Calculated properties

DFT-r2SCAN run on Ru2Sn3 (Pcca) finished: imaginary part of the interband dielectric function at 3 eV = 17, imaginary part of the interband dielectric function at 5 eV = 19
DFT-PBEsol run on Ca2RhNiZn (#44), P = 9 GPa (remark: without LO-TO splitting) finished: highest optical phonon frequency at Γ = 264 1/cm
DFT-r2SCAN run on ordered Mg0.2Zn0.8Ga (#12) finished: PDOS(EF) of zinc 3d orbitals per eV per atom of Zn = 0.011, PDOS(EF) of gallium 4s orbitals per eV per atom of Ga = 0.069, PDOS(EF) of gallium 4p orbitals per eV per atom of Ga = 0.27
BLYP run on columbite CoNb2O6 finished: volume = 11.9 A^3/atom; vs experiment: volume 11.32 Å³/atom (diffraction)
r2SCAN with HSE06 band edges run on Ba5Ta4O15 (#164), nitrogen incorporated on the oxygen sublattice, at (0.5, 0, 0) on a 3e lattice site finished: zero-phonon line for electron capture in charge state 0 = 2.94 eV, Franck–Condon shift for electron capture at charge 0 = 1.20 eV, mean phonon energy Eph for capture of an electron by the 0 charge state = 52 meV, lower-bound Huang-Rhys factor for capture of an electron by the defect with charge 0 = 22.9, emission maximum assuming radiative electron capture by a center of charge 0 = 1.74 eV
DFT-r2SCAN run on Ru2Sb3As (Pm) finished: hydrostatic pressure coefficient of the energy gap = -1.9 meV/GPa, theoretical slope of Eg versus the natural logarithm of volume = 0.25 eV, theoretical V(∂Eg^dir/∂V) = -0.82 eV, bulk modulus = 130 GPa
DFT-r2SCAN run on Ca3Au4Ga4 (#71) finished: worst-axis ρ0λ = 19.1 ×10⁻¹⁶ Ω m²
DD-r2SCANH run on Rb2YScSe4 (#10), ε_[001] = -1.2%, uniaxial finished: theoretical lowest direct band-gap energy E_dir = 3.144 eV
r2SCAN+U shifted to the HSE06 gap run on LiSr3MoO6 (C2/c) finished: 589 nm refractive index along an indicatrix axis inclined at 18° to a = 1.79, n (E ∥ b, λ = 589 nm) = 1.93, refractive index (589 nm, 14° from c) = 2.10
DFT-r2SCAN run on (100) V6TcRh surface (#139) finished: E_vac − EF = 4.68 eV
DFT-r2SCAN run on Zr3AgGa3 (C2/m) finished: imaginary part of the interband dielectric function at 0.5 eV = 76, imaginary part of the interband dielectric function at 0.75 eV = 40, imaginary part of the interband dielectric function at 1 eV = 31, imaginary part of the interband dielectric function at 1.25 eV = 23, imaginary part of the interband dielectric function at 1.5 eV = 21, imaginary part of the interband dielectric function at 2 eV = 15
DFT-r2SCAN run on Ca2PdGe3 (#191) finished: ħω_p,a = 3.0 eV, Drude plasma energy ħω_p in the c direction = 4.0 eV
DFT-HSE06 run on SrAg5Se4 (#71) finished: electronic density of states near the Fermi level (within about 0.2 eV) = 0.389 states/eV per atom
DFT-r2SCAN run on Mg4In2Ga3 (#12) finished: spectral width of the hyperbolic regime = 0.00 eV, mean imaginary dielectric constant ε₂ due to interband transitions at wavelengths of 800 to 2500 nm = 75
r2SCAN+rVV10 run on C18H10F2N2O4 (#14) finished: nitrogen 2p occupation number per atom = 3.5, DOS-weighted average of E − E_VBM over occupied N 2p states = -4.56 eV, fluorine 2p occupation number per atom = 5.2, DOS-weighted average of E − E_VBM over occupied F 2p states = -6.17 eV
DFT-r2SCAN run on La2Ni4InSn3 (P-4m2) finished: reflectance at a wavelength of 450 nm = 40 %, reflectance at a wavelength of 550 nm = 43 %, reflectance at a wavelength of 633 nm = 48 %, reflectance at a wavelength of 650 nm = 49 %
r2SCAN+rVV10 run on ε-Cu15Si4 (110) grown on β-Li3Sb (110) finished: shortest nearest-neighbour distance across the interface = 2.51 Å, dipole-induced potential shift at the interface = 0.56 eV
r2SCAN+U shifted to the HSE06 gap run on chiolite-type Na5Fe3F14 (#128) finished: n∞ = 1.46, electronic contribution to the dielectric constant = 2.14, n at 589 nm = 1.48, long-wavelength birefringence = 0.011, birefringence (λ = 589 nm) = 0.012, Abbe number Vd = 43
DFT (LDA) run on AlB2P2Sb (#156) finished: volume = 16.2 A^3/atom
DFT-r2SCAN run on SrB2S4 (#66) finished: r.m.s. amplitude of vibration of strontium parallel to the a axis at 298 K = 0.119 Å, square root of the b-axis mean-square displacement of Sr at 298 K = 0.096 Å, r.m.s. amplitude of thermal vibration of Sr along the c-axis at T = 298 K = 0.097 Å, r.m.s. amplitude of vibration of boron parallel to the a axis at 298 K = 0.079 Å, square root of the b-axis mean-square displacement of B at 298 K = 0.095 Å, r.m.s. amplitude of thermal vibration of B along the c-axis at T = 298 K = 0.096 Å
HSE06 with spin–orbit coupling run on IrSbP (P21/c) finished: thermopower S (undoped, best-conducting direction, 900 K) = 584 uV/K, 900 K undoped thermopower along the axis of second-highest σ = 404 uV/K, Seebeck coefficient S of the undoped material at 900 K along the principal axis of lowest conductivity = 65 uV/K
optB86b-vdW run on CdAs2 (#98) finished: net magnetic moment μ = 0.00 Bohr magnetons per atom
r2SCAN+rVV10 run on Ag5SbPON (#4) finished: net magnetic moment μ = 0.00 Bohr magnetons per atom
DFT-r2SCAN run on amorphous CuTiP (atomic ratio Cu:Ti:P = 64:13:23) (remark: a learned potential made the glass; the alloy has partly unmixed) finished: KG electrical resistivity at 300 K = 211 uOhm cm
DFT-r2SCAN run on Cu2HfIn (#225) finished: bulk elastic modulus = 136 GPa
DFT-r2SCAN run on LiAg2VS4 (#121) finished: V-site Vzz = 1.46 ×10²¹ V/m², EFG asymmetry parameter η at the V site = 0.00, absolute value of the nuclear quadrupole coupling constant of vanadium = 1.83 MHz, highest NQR transition frequency for V = 0.392 MHz, S-site Vzz = -3.03 ×10²¹ V/m², EFG asymmetry parameter η at the S site = 0.04
DFT-r2SCAN run on U2Ru3Be (#166) finished: DOS at EF = 0.99 per eV per atom
DFT-r2SCAN run on Sr2BiF8 (#71) finished: absolute value of the nuclear quadrupole coupling constant of bismuth = 278 MHz, highest NQR transition frequency for Bi = 44.7 MHz
r2SCAN+rVV10 run on hexagonal CrSb (10-10) grown on body-centered cubic Mo (100) finished: work of separation W_sep = 3.36 J m-2, shortest nearest-neighbour distance across the interface = 2.65 Å, work function of the film minus that of the substrate = 1.01 eV
r2SCAN+rVV10 run on Cd(0001) on Mo-ended MoC(0001) (tungsten carbide structure) finished: work of separation W_sep = 2.63 J m-2, effective work of adhesion min(W_sep, 2γ_metal) = 0.92 J m-2, θc = 0 degrees, metal–substrate distance = 2.46 Å
DFT-r2SCAN run on Ni3Mn/amorphous Al2O3 interface (remark: a learned potential made the glass) finished: vacuum work function of the separated metal slab = 4.382 eV, work of adhesion Wad for rigid separation = 1.457 J m-2
r2SCAN+U+rVV10 run on Rb2PbNiBr6 (Fm-3m) finished: first-neighbor distance r(Ni–Br) = 2.55 Å, first-neighbor distance r(Pb–Br) = 2.93 Å, first-neighbor distance r(Rb–Br) = 3.87 Å